{"compound": "Si5C6", "space_group": "R-3c, rhombohedral", "method": "DFT-HSE06", "formation energy from the elements [eV/atom]": 0.18}
{"compound": "Na2MnTiF8 (sodium manganese titanium fluoride)", "space_group": "Cmmm, orthorhombic", "method": "DFT-HSE06", "largest magnitude of the magnetisation integrated over one Mn-centred atomic sphere [Bohr magnetons]": 4.05}
{"compound": "SrRhRuO6 (strontium rhodium ruthenium oxide)", "space_group": "P312, trigonal", "method": "DFT-r2SCAN", "Sr root mean square displacement (1D RMSD) at 298 K [Å]": 0.095, "Rh root mean square displacement (1D RMSD) at 298 K [Å]": 0.073, "Ru root mean square displacement (1D RMSD) at 298 K [Å]": 0.074, "O root mean square displacement (1D RMSD) at 298 K [Å]": 0.097}
{"compound": "Na4Mg(SCN)6", "space_group": "P-31c", "method": "DFT-r2SCAN", "phonon cut-off frequency ν_max [cm⁻¹]": 2176, "highest LO phonon frequency at Γ [cm⁻¹]": 2173, "mean phonon frequency [cm⁻¹]": 437, "equivalent Debye temperature for the first phonon frequency moment [K]": 838, "largest phonon band gap [cm⁻¹]": 1310, "zero-point energy [meV per atom]": 81.2}
{"compound": "La3HfSb5", "space_group": "P63/mcm", "system": "neutral La vacancy, 36-atom cell", "method": "DFT-PBEsol", "electronic DOS in a window of about ±0.4 eV centered on the Fermi energy [states/eV per atom]": 0.427}
{"compound": "HP-potassium triborate", "space_group": "C2/c, monoclinic", "system": "mobile electrons", "method": "HSE06 + spin-orbit coupling", "maximum PF/τ at 300 K [×10¹⁰ W/(m K² s)]": 3.3, "maximum PF/τ at 600 K [×10¹⁰ W/(m K² s)]": 9.2, "maximum PF/τ at 900 K [×10¹⁰ W/(m K² s)]": 16}
{"compound": "NbCo2Ir intermetallic", "space_group": "P4/mmm, tetragonal", "method": "r2SCAN + spin-orbit coupling", "spin magnetisation [T]": 0.36}
{"compound": "BiBaTeO6", "space_group": "P312, trigonal", "method": "DFT-r2SCAN", "local magnetic moment on Bi [Bohr magnetons]": 0.12, "local magnetic moment on O [Bohr magnetons]": 0.11}
{"compound": "Co2Na5S4Br", "space_group": "I4mm, tetragonal", "method": "DFT-r2SCAN", "zz component of the Co electric-field-gradient tensor in its principal axis system [×10²¹ V/m²]": -2.79, "asymmetry parameter of the electric field gradient at Co": 0.26, "absolute value of the nuclear quadrupole coupling constant of cobalt [MHz]": 28.4, "highest nuclear quadrupole resonance frequency of cobalt [MHz]": 6.04, "zz component of the S electric-field-gradient tensor in its principal axis system [×10²¹ V/m²]": -3.19, "asymmetry parameter of the electric field gradient at S": 0.55}
{"compound": "Y3MgAl8 intermetallic", "space_group": "R3m, rhombohedral", "method": "DFT-r2SCAN", "4d orbital population per Y atom (occupied states)": 2.3, "centre of gravity of the occupied Y 4d states with respect to the Fermi energy [eV]": -1.94, "3p orbital population per Al atom (occupied states)": 2.3, "centre of gravity of the occupied Al 3p states with respect to the Fermi energy [eV]": -3.28}
{"compound": "Sr2TaNb4O9 (strontium tantalum niobium oxide)", "space_group": "P4/mmm, tetragonal", "method": "DFT-r2SCAN", "elastic tensor component C11 [GPa]": 444, "elastic tensor component C12 [GPa]": 95.0, "elastic tensor component C13 [GPa]": 97.0, "elastic tensor component C33 [GPa]": 338, "elastic tensor component C44 [GPa]": 80.5, "elastic tensor component C66 [GPa]": 105}
{"compound": "BaSrMnS3 (barium strontium manganese sulfide)", "space_group": "Pnma, orthorhombic", "method": "r2SCAN+rVV10", "mean phonon frequency ⟨ω⟩ for Ba atoms [cm⁻¹]": 92, "mean phonon frequency ⟨ω⟩ for Sr atoms [cm⁻¹]": 113, "mean phonon frequency ⟨ω⟩ for Mn atoms [cm⁻¹]": 179, "mean phonon frequency ⟨ω⟩ for S atoms [cm⁻¹]": 212}
{"compound": "BiK2SbS4", "space_group": "P2/m, monoclinic", "method": "r2SCAN+rVV10", "VB1–VB2 splitting [eV]": 0.37}
{"compound": "BaMg2MnH8 (barium magnesium manganese hydride)", "space_group": "P42/mmc, tetragonal", "method": "DFT-r2SCAN", "nearest-neighbour bond length d(Mn–H) [Å]": 1.62, "nearest-neighbour bond length d(Mg–H) [Å]": 1.95, "nearest-neighbour bond length d(Ba–H) [Å]": 2.66}
{"compound": "Fd-3m Ca2Nb2O7(110) on Fd-3m La2Zr2O7(110)", "method": "r2SCAN+rVV10", "W_sep [J/m2]": 2.85, "shortest distance across the interface [Å]": 1.97, "interface dipole barrier [eV]": 1.32}
{"compound": "BaMoO3(SeO3)", "space_group": "P21/c", "system": "interstitial O, in the growth that favours it most", "method": "r2SCAN with HSE06 band edges", "formation energy at the VBM for charge state +1 [eV]": 1.24, "formation energy at the VBM for charge state 0 [eV]": 2.47, "formation energy at the VBM for charge state -2 [eV]": 7.41}
{"compound": "Ir4InSn6 intermetallic", "space_group": "I-42m, tetragonal", "method": "DFT-r2SCAN", "worst-axis ρ0λ [×10⁻¹⁶ Ω m²]": 76.5}
{"compound": "C20H13Cl2N3", "space_group": "P-1", "method": "r2SCAN+rVV10 shifted to the HSE06 gap", "refractive index at 589 nm in a direction 57° from the b axis": 1.65, "refractive index at 589 nm in a direction 46° from the b axis": 1.97, "RI at 589 nm (38° from the c axis)": 2.14}
{"compound": "K3AuS2 (potassium gold sulfide)", "space_group": "R-3c, rhombohedral", "method": "DFT-r2SCAN", "mass density [g cm⁻³]": 3.315, "average nearest-neighbour interatomic distance [Å]": 2.769, "lattice parameter along the a axis [Å]": 8.622, "lattice constant c [Å]": 17.66, "average nearest-neighbor distance for sulfur atoms [Å]": 2.317}
{"compound": "ThAsS", "space_group": "P4/nmm", "method": "DFT-PBEsol", "remark": "doubtful", "electronic DOS in a window of about ±0.4 eV centered on the Fermi energy [states/eV per atom]": 0.429}
{"compound": "Fe4Nb2O9 (iron niobium oxide)", "space_group": "Cc, monoclinic", "method": "r2SCAN+U", "shear modulus [GPa]": 47.2, "elastic modulus (E) [GPa]": 129, "Poisson's ratio": 0.37, "mass density [g cm⁻³]": 5.44, "bulk modulus (K) [GPa]": 164, "elastic anisotropy index Aᵁ": 0.29, "expt.": "Fe4Nb2O9 (trigonal, corundum-derived, P-3c1): bulk modulus = 155 GPa (powder, 300 K, high-pressure XRD equation of state)"}
{"compound": "Sr2CuGe2 (strontium copper germanide)", "space_group": "C2/m, monoclinic", "method": "DFT-r2SCAN", "remark": "metallic, and in good metals electrons carry most of the heat", "K/μ": 1.62, "speed of longitudinal sound waves [km/s]": 4.17, "transverse sound velocity [km/s]": 2.43, "average sound velocity [km/s]": 2.69, "Debye temp. [K]": 273, "minimum lattice contribution to the thermal conductivity [W m⁻¹ K⁻¹]": 0.58}
{"compound": "In2Ga3P5", "space_group": "Imm2", "method": "mBEEF", "calculated energy gap [eV]": 1.61, "expt.": "Ga0.6In0.4P (alloy, F-43m): optical gap = 1.85 eV (approximate, 3.5-4 nm film made by ion implantation on GaP(111), optical absorption)"}
{"compound": "Ru7Zr4Si2Sb2", "space_group": "Cmm2, orthorhombic", "method": "DFT-PBEsol", "average volume per atom [Å³/atom]": 16.2}